{"compound": "rhombohedral AgAl7 intermetallic", "space_group": "R-3m", "method": "r2SCAN", "elastic constant C11 [GPa]": 150, "elastic constant C12 [GPa]": 66.7, "elastic constant C13 [GPa]": 69.9, "elastic constant C33 [GPa]": 154, "elastic constant C44 [GPa]": 43.5, "elastic constant C14 [GPa]": 1.2}
{"compound": "Fe2P2O7", "space_group": "P21/c", "method": "r2SCAN+U", "MFP above which phonons contribute half of κL at 300 K from the Boltzmann transport equation with r²SCAN+U [nm]": 23.2, "Γ_4ph/Γ_total of heat-carrying phonons at 300 K (r2SCAN+U, BTE) [%]": 14.9}
{"compound": "hexagonal CuGeLa3Se7", "space_group": "P6_3", "system": "Cu vacancy, in the growth that favours it most", "method": "r2SCAN+rVV10 with HSE06 band edges", "remark": "further charges may be stable", "formation energy at the VBM for charge state +1 [eV]": 1.03, "formation energy at the VBM for charge state 0 [eV]": 0.84, "formation energy at the VBM for charge state -1 [eV]": 1.05}
{"compound": "KPb2PuBr8", "space_group": "P2/m", "method": "r2SCAN+U", "convex hull distance ΔE_hull [meV atom⁻¹]": 37, "ρ_calc [g cm⁻³]": 4.89}
{"compound": "monoclinic AsSe2SiY4", "space_group": "P2/m", "method": "r2SCAN", "Im ε_inter at ħω = 0.5 eV": 1.2, "Im ε_inter at ħω = 0.75 eV": 0.44, "Im ε_inter at ħω = 1 eV": 0.97, "Im ε_inter at ħω = 1.25 eV": 2.5, "Im ε_inter at ħω = 1.5 eV": 5.5, "Im ε_inter at ħω = 2 eV": 7.8}
{"compound": "tetragonal strontium lead sulfide Sr4PbS5(100) surface", "space_group": "I4/mmm", "system": "8.4 Å film", "method": "HSE06", "surface formation energy [J/m²]": 0.7}
{"compound": "orthorhombic Ca6Ag5Sn intermetallic", "space_group": "Immm", "method": "r2SCAN", "Bader volume averaged over Ca sites [Å^3]": 15.1, "Bader volume averaged over Ag sites [Å^3]": 34.7, "Bader volume averaged over Sn sites [Å^3]": 42.4}
{"compound": "FeB-type hafnium monosilicide", "space_group": "Pnma", "method": "r2SCAN", "D(EF) with spin-orbit interaction [per eV per atom]": 0.17, "binding energy per atom relative to free atoms (SOC included) [eV/atom]": 6.20}
{"compound": "hexagonal ZnO (zinc oxide)", "space_group": "P6_3/m", "method": "PBEsol", "minimum optical phonon frequency ω_min at the Γ point (imaginary modes negative) [cm⁻¹]": 74.47, "directionally averaged lattice thermal conductivity κL at 300 K [W/(m K)]": 11.16, "κL (⊥ c, 300 K) [W/(m K)]": 8.519, "κL along the c axis at 300 K [W/(m K)]": 16.45, "lattice thermal conductivity (κxx + κyy + κzz)/3 at 300 K with one isotope per element [W/(m K)]": 11.50, "experiment": "ZnO (P63mc): thermal conductivity = 55 W/(m K) (along c, 295 K, time-domain thermoreflectance); ZnO (wurtzite, P63mc): thermal conductivity = 60 W/(m K) (300 K), thermal conductivity = 60 W/(m K) (in the basal plane)"}
{"compound": "orthorhombic Ba2Ca3Cu4O11Tl", "space_group": "Pmm2", "method": "r2SCAN", "modulus of the Cu atomic spin moment with SO coupling [μB]": 0.25}
{"compound": "hexagonal Ca2Mg3Ag intermetallic", "space_group": "P6_3/mmc", "method": "r2SCAN", "bulk modulus K [GPa]": 36}
{"compound": "Tl2Ag2TiSe4", "space_group": "C222", "method": "r2SCAN+rVV10 shifted to the HSE06 gap", "zero-frequency electronic refractive index": 2.85, "electronic contribution to the dielectric constant": 8.13, "n at 589 nm": 3.38, "double refraction at long wavelengths": 0.090, "refractive-index anisotropy at 589 nm": 0.275, "direct absorption edge (α = 1 μm⁻¹) [eV]": 2.29}